1. F-43m AlP(110)/P4mm PbTiO3(100) stack: r2SCAN+rVV10 work of separation 1.25 J/m², shortest distance across 1.80 Å, interface dipole 1.38 eV
2. Pd8AgTe2 in No. 8: r2SCAN plasma frequency 3.56 eV, rms Fermi velocity 4.01 ×10⁵ m/s, resistivity times mean free path 16.3 ×10⁻¹⁶ Ω m², lowest plasma frequency 2.65 eV, highest plasma frequency 4.27 eV, resistivity times mean free path along best axis 11.8 ×10⁻¹⁶ Ω m²
3. Fm-3m Ir(100) on I41/a BaWO4(112), fit 4: r2SCAN+rVV10 shortest distance across 2.04 Å, interface dipole 1.29 eV
4. ZnGa2S4 in No. 111, point defect Mg_Ga: r2SCAN with HSE06 band edges (remark: further charges may be stable) emission width at 300 K (electron capture at charge 0) 0.41 eV
5. NaSrP3O9 in No. 2: r2SCAN isochoric specific heat at 298 K 0.656 J/(g K)
6. Sr2CdBiSb in Cmc21: mBJ calculated smallest direct gap 0.785 eV
7. KGaBiH in No. 156: r2SCAN+rVV10 volume 25.2 Å³/atom
8. LiAgZn2F6 in No. 15: r2SCAN energy above hull 94 meV/atom, cohesive energy 3.60 eV/atom, density 4.11 g/cm³
9. LiAg3Ru2O6 in C2/m: r2SCAN sunlight absorbed by an opaque piece 71 %, daylight through a 10 nm film 48 %, width of hyperbolic range 0.00 eV, mean interband ε2 from 800 to 2500 nm 5.9
10. BiMnVO5 in No. 2: r2SCAN+U hole mass (at 40° from the normal to the ab plane) 14 m_e, hole mass (at 10° from the normal to the bc plane) 26 m_e
11. amorphous Co65Hf10Nb20Si5: r2SCAN (remark: a learned potential made the glass) harmonic heat capacity (500 K) 0.318 J/(g K), harmonic heat capacity (600 K) 0.321 J/(g K)
12. IrSi on top of CdSe(0001): r2SCAN interface energy 1.62 J/m²
13. monoclinic PdSe2: optB88-vdW (remark: doubtful: it includes the strain energy of another functional's geometry) formation energy -0.27 eV/atom
14. MgAl3SiP5 in No. 20, temperature: 300: Boltzmann equation in r2SCAN+rVV10 mean lattice thermal conductivity in r2SCAN with dispersion forces at 300 K 39.4 W/(m K), lattice thermal conductivity in its worst direction at 300 K by the Boltzmann equation in r2SCAN 33.42 W/(m K), ratio of the best direction's lattice thermal conductivity to the worst's at 300 K by the Boltzmann equation in r2SCAN 1.28, mean width of the phonons, as a share of their frequency, at 300 K by the Boltzmann equation in r2SCAN 0.39 %, share of the lattice thermal conductivity that is tunnelling between modes at 300 K by the Boltzmann equation in r2SCAN 1.21 %
15. Cs3PaPu2Te6 in C2/m: r2SCAN+rVV10 electrons per atom (filled shells, Pu 5f) 5.5, band centre from the Fermi level (filled shells, Pu 5f) -0.89 eV, electrons per atom (filled shells, Te 5s) 1.7, band centre from the Fermi level (filled shells, Te 5s) -11.39 eV, electrons per atom (filled shells, Te 5p) 4.6, band centre from the Fermi level (filled shells, Te 5p) -2.88 eV
16. Ga5P3As2 in Cm: r2SCAN volume 21.2 Å³/atom
17. BaCu2Se2 in No. 139: r2SCAN volume 21.5 Å³/atom; vs experimental value: volume = 21.52 Å³/atom (diffraction)
18. KAg2IrCl6 in No. 148: r2SCAN+rVV10 formation energy -1.01 eV/atom
19. TlAgMoCl6 in No. 4: HSE06 calculated least direct gap 0.73 eV
20. Ba2CuO2(BO3) in No. 121: r2SCAN volume 13.8 Å³/atom
21. ZrTaB4 in No. 191: r2SCAN shear modulus 230 GPa, Young's modulus 541 GPa, Poisson ratio 0.18, density 9.05 g/cm³, hydrostatic bulk modulus 277 GPa, universal anisotropy index 0.19
22. Zn9Ti3V4N16 in No. 81, double counting: following, bands: pbesol, kelvin: 600: PBEsol+DMFT at 600 K, paramagnetic paramagnet's gap by DMFT 0.0 eV, mass enhancement by DMFT 1.30, electronic heat capacity coefficient γ by DMFT, per formula unit 46.9 mJ/(mol K²), paramagnet's largest lasting local moment along one axis by DMFT 0.30 μB, largest instantaneous local moment along one axis by DMFT 1.60 μB
23. Sr3P14 in P21/c: r2SCAN bulk modulus 25 GPa
24. Y4PtS3 in No. 65: r2SCAN elastic constant (C11) 138 GPa, elastic constant (C12) 43.0 GPa, elastic constant (C13) 76.6 GPa, elastic constant (C22) 167 GPa, elastic constant (C23) 33.0 GPa, elastic constant (C33) 151 GPa
25. Ba2Pd3CuSn4 in No. 115: r2SCAN formation energy -0.65 eV/atom
26. Pb2(PO4)I in No. 14: r2SCAN electronic permittivity 4.40, ionic permittivity 20.9, refractive index 2.10, birefringence 0.138, reflectance below the gap 0.126, electronic polarisability 20.6 Å³ per formula unit
27. HfTaNb2C4 in P2/m: r2SCAN resistivity times mean free path along worst axis 11.0 ×10⁻¹⁶ Ω m²
28. IrCo7 in No. 166: SevenNet-0 (machine-learned potential) bulk modulus 231 GPa
29. Zn3BeSe4 in No. 215: r2SCAN rms displacement along one axis at 0 K (Zn) 0.047 Å, rms displacement along one axis at 0 K (Be) 0.071 Å, rms displacement along one axis at 0 K (Se) 0.041 Å
30. HfTaF6 in No. 225: SevenNet-l3i5 (machine-learned potential) elastic constant C11 273.4 GPa, elastic constant C12 26.14 GPa, elastic constant C44 -4.78 GPa
31. MgGeTe2 (10-17) in No. 166: r2SCAN+rVV10 surface energy 0.41 J/m2
32. Y12Co5Sb in Immm: r2SCAN elastic constant (C44) 29.5 GPa, elastic constant (C55) 33.2 GPa, elastic constant (C66) 28.3 GPa